According to DFT-r2SCAN, Ca2ScTcO6 in P21/c has a n(Sc 3d) per atom summed over filled states of 1.3, a mean energy of the filled scandium 3d states measured from the Fermi level of -4.15 eV, a n(Tc 4d) per atom summed over filled states of 4.5, a mean energy of the filled technetium 4d states measured from the Fermi level of -4.60 eV, a n(O 2p) per atom summed over filled states of 5.1 and a mean energy of the filled oxygen 2p states measured from the Fermi level of -3.67 eV.
At the DFT-r2SCAN level, MnPb$_{2}$SbO$_{8}$ in C2/m shows a calculated bandgap energy of 0.00 eV.
At the r2SCAN+rVV10 and r2SCAN level, CuYBaTe$_{2}$S in Cmcm shows a strongest IR peak position of 234 cm-1, an IR intensity of the most intense mode of 459 km/mol, an infrared intensity sum of 1578 km/mol and a frequency of the highest polar LO mode of 275 cm-1.
According to DFT-PBEsol, Cu$_{2}$TaMg in P4/mmm has a lowest zone-centre optic mode frequency (negative when imaginary) of 138.6 cm-1.
According to DFT-HSE06, Sr$_{4}$As$_{2}$ClBr in Cmmm (ordered, space group P2/m, 62% unlike pairs) has a cell volume per atom of 31.2 Å³ per atom.
At the rVV10 level, 1T-TaSe2 in P-3m1 (+2% uniaxial strain along [1-100]) shows a cell volume per atom of 23.0 Å³ per atom. Experiment gives unstrained TaSe2 (P63/mmc) a volume of 21.67 Å³/atom (diffraction).
At the r2SCAN+rVV10 level, RuMgKCl$_{6}$ in P312 shows an energy above hull (E$_{hull}$) of 29 meV atom⁻¹, an E$_{coh}$ of 3.53 eV atom⁻¹ and a D$_{calc}$ of 2.68 g/cm^3.
At the DFT-r2SCAN level, LiNaSeO$_{4}$ in F$\bar{4}$3m shows a cell volume per atom of 18.2 Å³ per atom.
According to rVV10, Al substituting for Ge (3-fold site) in Ge2SbSe3 in P-1 (1 in 12) has an a of 3.788 angstrom, a cell length b of 8.185 angstrom, a c lattice constant of 10.60 angstrom, an average bond length at the dopant site (3 nearest neighbors) of 2.481 angstrom and a volume change per atom of 0.058 %.
According to DFT-r2SCAN, PbSb2O6-type SrSb$_{2}$O$_{6}$ has a calculated smallest direct gap of 4.02 eV and a calculated band gap with SOC of 3.73 eV. Experimentally, it has a band gap of 5.0 eV (powder, optical).
According to DFT-r2SCAN, NbLa$_{2}$RbO$_{6}$ in C2/m has a mean Bader atomic volume of rubidium of 22.8 Å3, a mean Bader atomic volume of lanthanum of 18.7 Å3, a mean Bader atomic volume of niobium of 10.4 Å3 and a mean Bader atomic volume of oxygen of 15.2 Å3.
According to DFT-HSE06, W$_{i}$ in scheelite WSrO$_{4}$ in I4$_{1}$/a has a (+1/0) thermodynamic transition level above the valence band edge of 4.12 eV and a (+1/0) thermodynamic transition level below the conduction band edge of 1.93 eV.